DFT results

Within r²SCAN+rVV10, orthorhombic Ba₂Br₅K (Immm) is found to have a density-of-states mass of conduction electrons of 0.41 m_0, an effective density of states for electrons at T = 300 K of 6.6e+18 cm⁻³, an energy of the next conduction band above the lowest one of 0.27 eV, a mh* of 13 m_0, a hole DOS effective mass of 11 m_0 and an effective density of states in the valence band at 300 K of 9.2e+20 cm⁻³.

tetragonal Al₉Fe₄Si₆Tb (P4₂/nmc) was studied in r²SCAN, where its ε2 at 0.5 eV excluding the intraband (Drude) term equals 19, its ε2 at 0.75 eV excluding the intraband (Drude) term equals 25, its ε2 at 1 eV excluding the intraband (Drude) term equals 29, its ε2 at 1.25 eV excluding the intraband (Drude) term equals 25, its ε2 at 1.5 eV excluding the intraband (Drude) term equals 24 and its ε2 at 2 eV excluding the intraband (Drude) term equals 30.

Within r²SCAN, orthorhombic BiIO₂Sr (Cmcm) (absolute temperature 600 K) is found to have a median velocity of phonons carrying heat along the worst-conducting direction of 1.2 km/s and a median phonon lifetime (heat-carrying modes, minimum-κ direction) of 11 ps.

trigonal CNNb₂Ta₂ (P3̄m1) was studied in GGA-PBEsol, where its lowest q = 0 optical phonon frequency ν_opt (minus sign if imaginary) equals 76.93 cm^-1, its basal-plane ρe-ph at 300 K equals 20.28 μΩ cm, its c-axis resistivity due to electron-phonon scattering at 300 K equals 15.95 μΩ cm, its EPC constant λ equals 0.449 and its electron mean free path at 300 K equals 7.013 nm.

Within r²SCAN + spin-orbit coupling, holes in marcasite-type ruthenium diantimonide (remark: The undoped crystal's own electrons and holes change the coefficient by 10 μV/K or more up to 10¹⁸ per cm³ at 300 K, up to 10²⁰ at 600 K and up to 10²⁰ at 900 K, and the second set's often at heavier doping and lower temperature too. Those values hang on the gap, and on giving electrons and holes the same relaxation time. HSE06 gives these bands a gap of 0.52 eV) is found to have a largest ratio of power factor to scattering time at 300 K with a thermopower of at least 100 μV/K in magnitude of 17 ×10¹⁰ W/(m K² s).

When TaC (Fm-3m) is measured, the volume is 11.04 Å³/atom (diffraction). rock-salt tantalum carbide (Fm3̄m) was studied in GGA-PBEsol, where its mean atomic volume equals 10.9 Å^3/atom.

monoclinic Br₄CaLi₂ (C2/m) was studied in r²SCAN+rVV10 shifted to the HSE06 gap, where its static refractive index n(0) equals 1.73, its optical permittivity ε_opt equals 2.99, its index of refraction at 589 nm equals 1.76, its double refraction at long wavelengths equals 0.017, its birefringence at a wavelength of 589 nm equals 0.019 and its Abbe number Vd equals 36.

Within r²SCAN, a (32̄1̄2) slab of rhombohedral Hf₆InN (R3̄) (outermost layer Hf₆InN, subsurface Hf₆InN) is found to have an E_surf of 1.79 J m⁻².

LuMn2Sn2 (I4/mmm) was studied in PET-OMat-S (machine-learned potential) (remark: not the ground state; without LO-TO splitting), where its ω_max(Γ) equals 238 cm^-1.

tetragonal AuCoTa (I4mm) was studied in r²SCAN, where its maximum integrated spin magnetization within an atomic sphere equals 1.23 Bohr magnetons.

The Nb_Hf defect in a-Al₂HfO₅ (site-averaged, EF at the VBM, referenced to bcc Nb and hcp Hf) was studied in r²SCAN (remark: the same calculation in HSE06 failed its lab check; a learned potential made the glass), where its E_form for charge state +1 equals 0.37 eV, its E_form for charge state 0 equals 3.27 eV and its E_form for charge state -1 equals 7.05 eV.

cubic OY₄ (Pm3̄m) was studied in r²SCAN, where its elastic stiffness constant C11 equals 71.3 GPa, its elastic stiffness constant C12 equals 52.2 GPa and its elastic stiffness constant C44 equals 54.9 GPa.

Within r²SCAN+rVV10, SrSn2Cl6·5H2O (C2/c) is found to have an average Bader volume per Sr atom of 16.6 Å^3, an average Bader volume per Sn atom of 23.6 Å^3, an average Bader volume per O atom of 16.7 Å^3, an average Bader volume per H atom of 2.2 Å^3 and an average Bader volume per Cl atom of 30.6 Å^3.

rhombohedral N₂Ti₃ (R3̄c) was studied in linear response in r²SCAN, where its electron-phonon coupling constant equals 0.37.

Within r²SCAN with HSE06's shift, amorphous Ta84Hf16 oxide (remark: a learned potential made the glass) is found to have a calculated optical band gap Eg from the Tauc plot of 4.651 eV and an index of refraction at 633 nm of 2.121.

Within r²SCAN with HSE06 band edges, the ScPd₂Ga/Ga₂AsP(001) metal-semiconductor junction (remark: this method failed its lab check) is found to have a Schottky barrier height for electrons of 0.54 eV and a Schottky barrier height for holes of 1.27 eV.